Computed values

crystal  space group  system  measured  method  remark  result
cubic Li2AgSi  F-43m  -  -  r2SCAN meta-GGA  -  ΔEf -0.25 eV atom⁻¹
half-Heusler TiNiSi  -  -  -  BLYP  -  calculated band gap Eg 0.88 eV
orthorhombic LaRuSn2  Cmcm  -  -  DFT (PBE)  -  density ρ 8.31 g/cm³; cohesive energy 4.86 eV atom⁻¹; DOS(EF) 0.64 per eV per atom
rhombohedral Cu3TeS3Cl  R3m  (0001)-plane biaxial strain: +1%  -  r2SCAN meta-GGA  -  calculated band gap Eg 0.93 eV
CaCAs2  R-3m  -  -  DFT (PBEsol)  -  V/N 29.3 Å^3/atom
orthorhombic TaCoP  Pnma  -  -  r2SCAN meta-GGA  -  density ρ 11.97 g/cm³; energy relative to the most stable decomposition products -69 meV atom⁻¹; cohesive energy 6.16 eV atom⁻¹; DOS(EF) 0.43 per eV per atom
triclinic CsZrBrCl6  P-1  -  -  an optimally tuned hybrid (PBE-based, with a spin-orbit correction)  -  calculated energy difference ΔEg between the smallest direct and fundamental band gaps using the optimally tuned (OT) hybrid 0.05 eV
antifluorite dilithium selenide  -  external pressure of 3 GPa  -  DFT (PBEsol)  -  electron effective mass 0.35 m_0
MnCrF6  P-1  -  -  r²SCAN+U+rVV10  -  net magnetic moment μ 0.00 μB per atom
tetragonal Mo3NbN4  P4/mmm  -  -  DFT (PBEsol)  -  ΔEf -0.45 eV atom⁻¹
Ba2Mn3As4  Cmmm  -  -  r2SCAN meta-GGA  -  net magnetic moment μ 0.00 μB per atom
monoclinic NiP2  C2/c  -  volume = 14.50 Å³/atom (diffraction)  DFT (PBE)  -  V/N 14.9 Å^3/atom
NaSrAlH6  P3m1  -  -  r2SCAN meta-GGA  -  calculated band gap Eg 2.81 eV
monoclinic Cr5S3Cl4  Cm  -  -  r²SCAN+rVV10  -  density ρ 3.66 g/cm³; energy relative to the most stable decomposition products 34 meV atom⁻¹; cohesive energy 3.91 eV atom⁻¹; DOS(EF) 0.15 per eV per atom
hexagonal RbSb4O6Cl  P6/mmm  -  -  HSE06 hybrid DFT  -  calculated direct gap Eg^dir 3.95 eV
tetragonal SrBi2Sb2O9  I4/mmm  -  -  r2SCAN meta-GGA  -  calculated band gap Eg 1.45 eV
rock salt tantalum monocarbide  -  (001)-plane biaxial strain: -0.5%  unstrained TaC (fcc, Fm-3m): resistivity = 30 μΩ cm (pyrolytic deposit)  DFT (PBEsol)  -  resistivity ρ at 300 K 14.3 micro-ohm cm
NaNi2O4  P21/m  -  -  r²SCAN+U  -  density ρ 4.43 g/cm³; energy relative to the most stable decomposition products 5 meV atom⁻¹
ScCu2Be  Fm-3m  -  -  r2SCAN meta-GGA  -  net magnetic moment μ 0.00 μB per atom
monoclinic Ba7(CN2)3F8  C2/m  -  -  r2SCAN meta-GGA  without LO-TO splitting  highest phonon wavenumber at q = 0 (without LO–TO splitting) 2033 1/cm
monoclinic SrLaCrTaO6  P2_1  -  -  r2SCAN meta-GGA  -  net magnetic moment μ 0.00 μB per atom
L12 triiron aluminide  Pm-3m  -  Fe3Al (Fm-3m): ordered moment = 2.14 μB (for Fe, Fe I site), saturation magnetisation = 1.1 T (293 K)  r2SCAN meta-GGA  -  maximum local moment m_max 2.58 μ_B; Js 1.74 T; spin polarization ratio at the Fermi energy (absolute value) 47 %; min(E_non-FM) − EFM 136 meV per magnetic atom
trigonal Cs2AgVCl6  P-3m1  -  -  r²SCAN+rVV10  -  V/N 27.8 Å^3/atom
monoclinic ScNbP2Br2  Pm  two-dimensional (2D) nanosheet, number of layers: 1  -  PBE+D3(BJ)  -  cleaving energy 0.40 J/m^2
YS (yttrium monosulphide)  -  slab cut parallel to the (001) plane, around 11 angstroms thick, outermost yttrium swapped out for gadolinium  -  HSE06 hybrid DFT  -  maximum site-projected spin moment 6.922 μ_B
tetragonal FeTiTaO6  P-42_1m  -  -  DFT (PBE)  -  maximum local moment m_max 3.59 μ_B; Js 0.00 T; min(E_non-FM) − EFM -243 meV per magnetic atom
Au2AsPO6  Cm  -  -  HSE06 hybrid DFT  -  calculated direct gap Eg^dir 2.82 eV; density ρ 4.58 g/cm³; energy relative to the most stable decomposition products 84 meV atom⁻¹
rhombohedral RbAsF6 (rubidium hexafluoroarsenate(V))  R-3  (11-20) facet, slab thickness = 7.8 Å  -  DFT (PBE)  -  mean nearest-neighbour (NN) spacing 1.928 Å; film thickness measured between the outermost atomic centers 6.620 Å; shortest interatomic contact 1.760 Å
rhombohedral CaCN2 (calcium carbodiimide)  R-3m  -  -  DFT-LDA  -  frequency of the lowest Γ-point optical mode (negative values denote imaginary frequencies) 262.7 1/cm
tetragonal Hf2Al  I4/mcm  keeping the Hf2Ni lattice  -  DFT (PBEsol)  -  ab-plane electron-phonon resistivity at room temperature 35.99 micro-ohm cm; c-axis electron-phonon resistivity at room temperature 26.43 micro-ohm cm; e-ph coupling constant 0.529; electron MFP at room temperature 3.676 nm
TaVH4  I41/amd  -  -  r2SCAN meta-GGA  -  density ρ 9.22 g/cm³; cohesive energy 3.86 eV atom⁻¹; DOS(EF) 0.369 per eV per atom
ScRh2Zn5  R-3m  -  -  r2SCAN meta-GGA  -  density ρ 8.21 g/cm³; cohesive energy 3.15 eV atom⁻¹; DOS(EF) 0.46 per eV per atom